{"formula": "Mo2ULi2O10", "sg": "P-1", "xc": "r²SCAN", "G-modulus [GPa]": 16.1, "E-modulus [GPa]": 39.2, "lateral contraction ratio ν": 0.22, "ρ [g/cm^3]": 4.40, "hydrostatic bulk modulus [GPa]": 20.2, "elastic anisotropy (universal index)": 1.4}
{"formula": "AuLi2Ge (111) surface", "sg": "F-43m", "case": "Li termination above Au", "xc": "r²SCAN", "work function [eV]": 2.78}
{"formula": "BiLi2Rb4Sb", "sg": "Amm2", "case": "+3% uniaxial strain along [001]", "xc": "evGW0@PBEsol", "calculated bandgap energy [eV]": 1.13}
{"formula": "ZrGeO4", "sg": "I41/a", "xc": "PBEsol, at 300 K with vibrations, on the crystal relaxed again in that", "mean atomic volume [Å3/atom]": 10.5, "lab value": "volume = 10.41 Å³/atom (diffraction)"}
{"formula": "Ru2Ti2Si", "sg": "P-3m1", "xc": "r²SCAN", "enthalpy of formation [eV/atom]": -0.85}
{"formula": "BiAgSr", "sg": "P63/mmc", "case": "conduction electrons", "xc": "r²SCAN + SOC", "remark": "The undoped crystal's own electrons and holes change the coefficient by 10 μV/K or more up to 10²⁰ per cm³ at 300 K, up to 10²⁰ at 600 K and up to 10²⁰ at 900 K, and the second set's often at heavier doping and lower temperature too. Those values hang on the overlap, and on giving electrons and holes the same relaxation time. r2SCAN can close a real gap", "S at carrier concentration 1e+18 cm⁻³ and T = 300 K [μV/K]": -53, "S at carrier concentration 1e+19 cm⁻³ and T = 300 K [μV/K]": -71, "S at carrier concentration 1e+20 cm⁻³ and T = 300 K [μV/K]": -108, "S at carrier concentration 1e+21 cm⁻³ and T = 300 K [μV/K]": -29}
{"formula": "SnZnHg2S4", "sg": "P-42m", "xc": "HISS+SOC", "directionally averaged hole effective mass (harmonic mean) [m₀]": 0.660}
{"formula": "Ag4PtSc5", "sg": "P4/mmm", "xc": "MS1", "enthalpy of formation [eV/atom]": -0.58}
{"formula": "VBa2N3", "sg": "Cmce", "case": "N self-interstitial, in the growth that favours it most", "xc": "r²SCAN with HSE06 band edges", "remark": "further charges may be stable", "formation energy with the Fermi level at midgap [eV]": 1.88}
{"formula": "CoLaTeO6", "sg": "P312", "xc": "r²SCAN+U and r²SCAN", "dominant Raman mode frequency [cm⁻¹]": 721, "percentage contribution of the strongest mode to the total integrated Raman intensity": 59, "Raman scattering efficiency S of the strongest mode [×10⁻⁹ per cm per sr]": 370, "sum of the scattering efficiencies of all Raman lines [×10⁻⁹ per cm per sr]": 630, "average electronic dielectric constant": 4.28}
{"formula": "Sc6P2S", "sg": "P21/c", "xc": "r²SCAN", "remark": "metallic, and in good metals electrons carry most of the heat", "ratio of bulk to shear moduli (K/G)": 1.70, "longitudinal speed of sound [km s⁻¹]": 6.48, "shear-wave speed c_s [km s⁻¹]": 3.72, "mean sound speed [km s⁻¹]": 4.13, "θ_Debye [K]": 453, "amorphous limit of the lattice thermal conductivity [W/mK]": 1.1}
{"formula": "CoY3O6", "sg": "Cmc21", "xc": "r²SCAN+U and HSE06", "strongest IR peak position [cm⁻¹]": 351, "intensity of the strongest IR band [km/mol]": 1593, "sum of infrared (IR) band intensities [km/mol]": 8384, "highest longitudinal-optic (LO) polar mode frequency [cm⁻¹]": 712}
{"formula": "CoScGe3", "sg": "Cmmm", "xc": "r²SCAN", "d_NN(Co–Ge) [Å]": 2.21, "d_NN(Sc–Ge) [Å]": 2.98}
{"formula": "cubic SrCl2", "xc": "B3LYP", "modulus of elasticity in shear (isotropic) [GPa]": 13.3, "isotropic modulus of elasticity E [GPa]": 35.4, "Poisson coefficient ν in the isotropic approximation": 0.325, "elastic tensor component C11 [GPa]": 67.6, "elastic tensor component C12 [GPa]": 16.7, "elastic tensor component C13 [GPa]": 16.7, "lab value": "shear modulus = 14.41 GPa (fluorite, 298 K, Hill average of single-crystal constants, Brillouin scattering elastic constants), Poisson's ratio = 0.313 (fluorite, single crystal, 300 K, isotropic Hill average from single-crystal elastic constants, ultrasonic pulse), C11 = 68 GPa (fluorite, single crystal, 300 K, ultrasonic), C12 = 16.4 GPa (195 K, ultrasonic pulse echo)"}
{"formula": "2H delafossite AlAgO2", "case": "-0.75% biaxial strain in the (11-20) plane", "xc": "optB88-vdW", "calculated smallest valence-to-conduction band gap at the same k-point [eV]": 2.752}
{"formula": "monoclinic CuF2", "xc": "r²SCAN+rVV10", "mean atomic volume [Å3/atom]": 11.3, "lab value": "volume = 11.57 Å³/atom (diffraction)"}
{"formula": "Ag2GeSeS2", "sg": "Cmc21", "case": "Cr on the Ag site", "xc": "r²SCAN, against HSE06's band edges", "defect donor level below the conduction band edge [eV]": 0.47, "distance of the deepest charge transition level from the closer band edge [eV]": 0.47}
{"formula": "BiFeO4", "sg": "I41/a", "case": "at 6 GPa", "xc": "TASK", "maximum local spin moment [Bohr magnetons]": 3.154}
{"formula": "Ga2InAg3Se6", "sg": "C2/m", "xc": "r²SCAN", "unit cell dimension a [Å]": 6.650, "b-axis length [Å]": 11.55, "length of lattice vector c [Å]": 6.962, "ρ [g/cm^3]": 6.905, "average nearest-neighbor distance [Å]": 2.685, "β (conventional cell) [degrees]": 108.9}
{"formula": "amorphous AlZrOx (Al:Zr = 66:34)", "xc": "r²SCAN+rVV10", "remark": "a learned potential made the glass", "mass density [g/cm^3]": 4.10}
{"formula": "AlMo2C MAX phase", "sg": "P63/mmc", "xc": "r²SCAN", "minimum swap energy ΔE_swap over pairs of unlike atoms [eV]": 1.88}
{"formula": "Mo2Dy2O7 (100) surface", "sg": "I41/a", "case": "half a plane of O termination above half a plane of DyMo, half a plane of O and DyMoO3", "xc": "r²SCAN+U", "outward shift δz of outer O atoms with respect to mid-slab [Å]": -0.16}
{"formula": "C2H3AgN6O2", "sg": "P21/c", "xc": "HSE", "calculated bandgap energy [eV]": 3.79}
{"formula": "AgZn2GaO4", "sg": "I-42m", "xc": "r²SCAN", "bulk elastic modulus [GPa]": 136}
{"formula": "ZnO (001) surface", "sg": "Pnma", "case": "13.0 Å film", "xc": "HSE", "average nearest-neighbor distance [Å]": 1.900, "film thickness measured between the outermost atomic centers [Å]": 10.64, "smallest interatomic separation [Å]": 1.859}
{"formula": "Ia-3 Gd2O3(110) deposited on R-3 Ba2BiSbO6(10-14)", "xc": "r²SCAN+rVV10 with HSE06 band edges", "remark": "4f levels left out", "valence band offset ΔE_v (positive if lower in the substrate) [eV]": -1.41, "conduction band offset ΔE_c (positive if lower in the substrate) [eV]": 1.28}
{"formula": "Sc4N2Se3", "sg": "C2/m", "xc": "r²SCAN shifted to the HSE06 gap", "calculated absorption onset energy minus bandgap [eV]": 0.29, "direct absorption edge (α = 10 μm⁻¹) [eV]": 3.27, "α_direct at λ = 589 nm [per μm]": 0.00, "limiting efficiency of a 0.5-micrometre-thick solar cell based on the direct absorption spectrum [%]": 11.0}
{"formula": "NbSi2", "sg": "Cmcm", "case": "+2.4% biaxial strain in the (001) plane, other dimensions held", "xc": "r²SCAN", "average nearest-neighbor distance [Å]": 2.549, "shortest center-to-vertex distance in the Nb coordination polyhedron [Å]": 2.670, "longest Nb bond length in the first coordination shell [Å]": 3.060}
{"formula": "BeTi2O3", "sg": "P-62m", "xc": "r²SCAN+U", "mean atomic volume [Å3/atom]": 9.8}
{"formula": "TaNiBa2O6", "sg": "Fm-3m", "xc": "r²SCAN+U", "DOS(E_F) (with SOC) [per eV per atom]": 0.17}
{"formula": "Ba4Fe2WMoO12", "sg": "C2", "xc": "HSE", "calculated SOC-corrected band gap [eV]": 1.59}
{"formula": "Sr3AgSbO6", "sg": "R-3c", "case": "holes", "xc": "r²SCAN + SOC", "remark": "The holes are so heavy that they may hop rather than move in bands, which the calculation assumes", "S at carrier concentration 1e+18 cm⁻³ and T = 300 K [μV/K]": 744, "S at carrier concentration 1e+19 cm⁻³ and T = 300 K [μV/K]": 546, "S at carrier concentration 1e+20 cm⁻³ and T = 300 K [μV/K]": 348, "S at carrier concentration 1e+21 cm⁻³ and T = 300 K [μV/K]": 156}